1. VNpCsBr₆ (P312): r2SCAN+U+rVV10 closest V–Br contact distance 2.66 Å, closest Np–Br contact distance 2.89 Å, closest Cs–Br contact distance 3.56 Å
2. AgLi2LaP2 (P-3m1): DFT-HSE06 average volume per atom 18.1 Å^3/atom
3. MgRbSbBr₆ (P312): r2SCAN+D3(BJ)-ATM average volume per atom 36.0 Å^3/atom
4. MgCdSe2 (Cm): r2SCAN+rVV10 ΔE(VB1–VB2) 0.01 eV
5. Al₃KGeSb₂ (Pnnm), temperature: 300: DFT-r2SCAN largest eigenvalue of κ_lat (r2SCAN, phonon BTE, T = 300 K) 8.53 W m-1 K-1, r2SCAN-BTE orientationally averaged lattice thermal conductivity at 300 K in the isotopically pure limit 5.59 W m-1 K-1, r2SCAN BTE 4ph share of heat-carrying phonon scattering at T = 300 K 12.8 %, r2SCAN BTE mean free path Λ_50 at 50% thermal conductivity accumulation at 300 K 47.7 nm, a-axis lattice thermal conductivity at 300 K (r2SCAN, phonon BTE) 5.12 W m-1 K-1, lattice thermal conductivity along the b axis at 300 K (BTE, r2SCAN) 2.61 W m-1 K-1
6. BaInBrF (Cmcm): DFT-r2SCAN crystal density 5.12 g/cm3, energy of cohesion 4.17 eV/atom, total DOS at the Fermi energy 0.14 per eV per atom
7. ZnCd₂Se₃ (Imm2): r2SCAN+rVV10 linear thermal expansion coefficient α_a at 300 K 5.4 ppm/°C, α_b (300 K) 4.2 ppm/°C, coefficient of thermal expansion (CTE) in the c direction at 300 K 5.1 ppm/°C
8. Hf₂RbBr₉ (P2/c): r2SCAN+rVV10 electron effective mass 3.00 m_0
9. VNaCl₂F₄ (C2/m): DFT-r2SCAN distance to the convex hull 31 meV per atom, energy of cohesion 3.95 eV/atom, crystal density 2.21 g/cm3
10. Y2Al3 (Cmce): DFT-r2SCAN plasma energy ħω_p 3.64 eV, Fermi velocity v_F (rms) 4.08 ×10⁵ m/s, ρ_0λ product 16.4 ×10⁻¹⁶ Ω m², minimum unscreened plasma frequency 2.26 eV, largest principal value of ω_p 4.95 eV, product of resistivity and electron mean free path along the most favourable axis 9.74 ×10⁻¹⁶ Ω m²
11. Cu₅O₁₂As₂ (P1̄): DFT-r2SCAN closest As–O contact distance 1.65 Å, closest Cu–O contact distance 1.83 Å
12. Cd₄SO₃ (P6₃mc): WC average volume per atom 18.1 Å^3/atom
13. NaCl-type thulium phosphide: DFT-r2SCAN average volume per atom 21.7 Å^3/atom
14. SnAsSe₄ (C2/m): r2SCAN+rVV10 calculated 1L band gap 0.00 eV
15. A15 V3Si (Pm-3n), +1.6% uniaxial strain along [111]: rev-vdW-DF2 density of states within about 0.2 eV of the Fermi energy 1.537 states/eV per atom, ΔE vs. the undeformed cell 1.018 meV per atom, stress along the uniaxial loading direction (positive for tension) 2.376 GPa
16. Ni₃Sn₄ (100)/CaNb₂O₆ (110) interface: r2SCAN+rVV10 shortest interfacial contact distance 1.83 Å
17. LiNbO3-type ZnTiO3 (R3c): HSE06, on the structure from r2SCAN high-frequency dielectric constant (HSE06) 4.97
18. ZrTi2In4 (I4/mmm): DFT-r2SCAN crystal density 7.36 g/cm3
19. crystalline Ta₃HfN₄ electrode on a-ZrO₂: r2SCAN with HSE06 band edges (remark: a learned potential made the glass; doubtful) p-type barrier height 3.701 eV
20. Al₃Hf₃C (Fd3̄m): DFT-r2SCAN shear elastic modulus 90 GPa, tensile modulus 224 GPa
21. CsRbAl2S4 (C2): r2SCAN+D4 average volume per atom 29.4 Å^3/atom
22. ScVO4 (Cmcm), at 600 K: DFT-r2SCAN lattice thermal conductivity along the a axis within a single 100 nm grain 4.9 W m-1 K-1, phonon thermal conductivity in the b direction inside one 100 nm grain 2.9 W m-1 K-1, lattice thermal conductivity κ_L of an individual 100 nm crystallite along the c axis 4.4 W m-1 K-1
23. TiFe (Pm-3m): HSEsol average volume per atom 13.9 Å^3/atom [measured: volume 13.18 Å³/atom (diffraction)]
24. Ba4Hg2As3P (Cm): DFT-HSE06 calculated energy band gap 0.67 eV